DFT results

LDA predicts that SnTe2 (P-3m1, trigonal) has a lowest optical-branch frequency at the BZ center (negative for an imaginary mode) of 110.5 cm⁻¹.

r2SCAN predicts that MoTa7 (Cmmm, orthorhombic) (-2.4% (010) biaxial strain) has a lowest optical-branch frequency at the BZ center (negative for an imaginary mode) of 96.84 cm⁻¹.

PET-OMat-S (machine-learned potential) predicts that BaH2Pd (R-3m, rhombohedral) has a lowest optical-branch frequency at the BZ center (negative for an imaginary mode) of 70.02 cm⁻¹.

PBEsol gives Cl2Na4O (I4/mmm, tetragonal) a lowest optical-branch frequency at the BZ center (negative for an imaginary mode) of 66.99 cm⁻¹, a mean high-frequency relative permittivity of 2.735, a n_avg (long-wavelength limit, mean over directions) of 1.654 and an optical anisotropy Δn (n_e − n_o) of -0.009.

EAM (force field) gives Ag2AuMg3Pd6 (C2/m, monoclinic) (-0.8% (001) biaxial strain) (remark: doubtful: it relaxed to a cell whose proportions differ from the given one's by over 8%) a lowest optical-branch frequency at the BZ center (negative for an imaginary mode) of 54.35 cm⁻¹.

PET-OMAD-S (machine-learned potential) gives Rh3Ti5 (Im-3m, cubic) a lowest optical-branch frequency at the BZ center (negative for an imaginary mode) of 125.5 cm⁻¹.

PET-OMat-S (machine-learned potential) predicts that CoCrW (Imma, orthorhombic) has a lowest optical-branch frequency at the BZ center (negative for an imaginary mode) of 107.7 cm⁻¹.

HSE06 predicts that Au2Nb3 (I4/mmm, tetragonal) (-1.2% (001) biaxial strain) has a lowest optical-branch frequency at the BZ center (negative for an imaginary mode) of 95.78 cm⁻¹.

vdW-DF-cx gives RhWZr2 (P4/mmm, tetragonal) a lowest optical-branch frequency at the BZ center (negative for an imaginary mode) of 118.9 cm⁻¹.

PBEsol gives As2Ge2NbZr (P4mm, tetragonal) (lattice fixed to that of HfZrGe2As2) a lowest optical-branch frequency at the BZ center (negative for an imaginary mode) of 97.22 cm⁻¹.

optB88-vdW predicts that AlGa2InSb4 (P-42m, tetragonal) (-1% (001) biaxial strain) has a lowest optical-branch frequency at the BZ center (negative for an imaginary mode) of 36.04 cm⁻¹.

r2SCAN predicts that GaNbZn2 (P4/mmm, tetragonal) (ε_[100] = -1.5%, uniaxial) has a lowest optical-branch frequency at the BZ center (negative for an imaginary mode) of 148.2 cm⁻¹.

r2SCAN gives Rb2CsKAg4S4 (C2/m) (-1% biaxial strain in the (100) plane) a lowest optical-branch frequency at the BZ center (negative for an imaginary mode) of 45.82 cm⁻¹.

PET-OMat-S (machine-learned potential) predicts that Ba4BiBrTe2 (I4/mmm, tetragonal) has a lowest optical-branch frequency at the BZ center (negative for an imaginary mode) of 37.67 cm⁻¹.

HSE06 predicts that AgFeNi2 (R-3m, rhombohedral) has a lowest optical-branch frequency at the BZ center (negative for an imaginary mode) of 63.82 cm⁻¹.

SOGGA predicts that InLiS2 (P3m1, trigonal) has a lowest optical-branch frequency at the BZ center (negative for an imaginary mode) of 111.4 cm⁻¹, a mean high-frequency relative permittivity of 5.950, a n_avg (long-wavelength limit, mean over directions) of 2.439 and an optical anisotropy Δn (n_e − n_o) of -0.355. Measurements on InLiS2 (Pna21) find a refractive index of 2.0595 (at 10600 nm, greatest principal value, 293 K).

r2SCAN gives As3PdZr2 (P-4m2, tetragonal) a lowest optical-branch frequency at the BZ center (negative for an imaginary mode) of 62.01 cm⁻¹.

HISS predicts that NbO4Y (P2/c, monoclinic) (ε_[100] = -2.4%, uniaxial) has a lowest optical-branch frequency at the BZ center (negative for an imaginary mode) of 137.0 cm⁻¹.

HISS predicts that A15 PbV3 has a lowest optical-branch frequency at the BZ center (negative for an imaginary mode) of 64.26 cm⁻¹.

PET-OMat-S (machine-learned potential) gives CaIr2SiGe (I4mm) a lowest optical-branch frequency at the BZ center (negative for an imaginary mode) of 117.7 cm⁻¹.

MACE-MPA-0 (machine-learned potential) gives AsRhTe (P21/c, monoclinic) a lowest optical-branch frequency at the BZ center (negative for an imaginary mode) of 72.45 cm⁻¹.

r2SCAN predicts that MgAg2SnSe4 (P-42m) has a lowest optical-branch frequency at the BZ center (negative for an imaginary mode) of 13.09 cm⁻¹.

PET-MAD-S 1.6 (machine-learned potential) gives Au2Cd2MgY (P-3m1, trigonal) (+1.5% (0001) biaxial strain) a lowest optical-branch frequency at the BZ center (negative for an imaginary mode) of 47.90 cm⁻¹.

PBEsol predicts that Mg2Pb3S5 (R-3m, rhombohedral) has a lowest optical-branch frequency at the BZ center (negative for an imaginary mode) of 39.42 cm⁻¹.

PET-OMAD-S (machine-learned potential) gives AlRuY (P-6m2, hexagonal) a lowest optical-branch frequency at the BZ center (negative for an imaginary mode) of 103.6 cm⁻¹.

HSE06 predicts that CaFePtSi2 (I-4m2, tetragonal) has a lowest optical-branch frequency at the BZ center (negative for an imaginary mode) of 172.5 cm⁻¹.

LDA gives F (R-3m, rhombohedral) (P = 4 GPa) a lowest optical-branch frequency at the BZ center (negative for an imaginary mode) of 23.23 cm⁻¹.

MACE-MPA-0 (machine-learned potential) predicts that In2NTi2 (R-3m, rhombohedral) has a lowest optical-branch frequency at the BZ center (negative for an imaginary mode) of 56.88 cm⁻¹.

r2SCAN gives ZrRhNiCu (Pmmm) (+4.5% uniaxial strain along [001], other dimensions held) a lowest optical-branch frequency at the BZ center (negative for an imaginary mode) of 133.5 cm⁻¹.

vdW-DF3-opt1 gives H2HfSe (R-3m, rhombohedral) a lowest optical-branch frequency at the BZ center (negative for an imaginary mode) of 45.52 cm⁻¹.

SevenNet-0 (machine-learned potential) gives CrIrO6Tl (P312, trigonal) a lowest optical-branch frequency at the BZ center (negative for an imaginary mode) of 66.48 cm⁻¹.

PBEsol gives Cu2AuAl (P4/mmm) a lowest optical-branch frequency at the BZ center (negative for an imaginary mode) of 132.7 cm⁻¹.